Be2(BO3)(OH)·H2O in P1 was studied in r²SCAN+rVV10 and r²SCAN (remark: signs depend on the cell's orientation), where its piezoelectric stress coefficient (e11) equals 0.09 C/m², its piezoelectric stress coefficient (e12) equals -0.12 C/m², its piezoelectric stress coefficient (e13) equals -0.06 C/m², its piezoelectric stress coefficient (e14) equals 0.02 C/m², its piezoelectric stress coefficient (e15) equals 0.41 C/m² and its piezoelectric stress coefficient (e16) equals 0.25 C/m².
Within r²SCAN shifted to the HSE06 gap, triclinic RuCaO4 in P-1 is found to have a refractive index at long wavelengths of 2.32, an electronic permittivity of 5.38, a refractive index at 589 nm of 2.53, a birefringence at long wavelengths of 0.153, a birefringence at 589 nm of 0.245 and an onset of direct absorption at 1 per μm of 2.34 eV.
Within r2SCAN, V2RhPd5 in Pbam is found to have a net moment of 0.00 μB per atom.
Within r²SCAN with HSE06 band edges, a silver monovacancy (VAg) in orthorhombic disilver tungstate in Pnnm (position 4e, fractional coordinates 0, 0, 0.28, with the crystal's decomposition phases as atomic reservoirs) (remark: further charges may be stable) is found to have a formation energy with Fermi level at valence band top (charge 0) of 1.18 eV and a formation energy with Fermi level at valence band top (charge -1) of 1.66 eV.
trigonal CuMg2 in P-3m1 was studied in MS1, where its volume equals 18.5 Å³ per atom. Experimentally, CuMg2 (Fddd) has a volume of 18.22 Å³/atom (diffraction).
Within HSE06, orthorhombic MnLi2Cl4 in Imma is found to have a theoretical band gap of 5.12 eV.
Within r2SCAN, the (201) surface of orthorhombic SnPdSm in Pnma is found to have a surface energy of 1.16 J/m².
Within r²SCAN+rVV10, monoclinic AgC2O2 in P2_1/c is found to have a density of 4.61 g/cm³, an energy above competing phases of 432 meV/atom and a cohesive energy of 5.26 eV/atom.
orthorhombic HfCaSe3 in Pnma was studied in r2SCAN, where its net moment equals 0.00 μB per atom.
a tetragonal Ta5Si3(110)/fcc Ag(110) junction, lattice match 3 was studied in r²SCAN+rVV10, where its work of separation equals 2.85 J/m², its shortest distance across equals 2.47 Å and its contact potential equals -0.0127 eV.
orthorhombic TiZrSi in Pma2 (SL with (m, n) = (2, 2)) was studied in r2SCAN, where its energy of formation equals -0.63 eV per atom.
orthorhombic MnCrMo in Imma was studied in r2SCAN, where its colour CIELAB (L*) equals 83, its colour CIELAB (a*) equals -1, its colour CIELAB (b*) equals 1 and its colour CIELAB (C*) equals 1.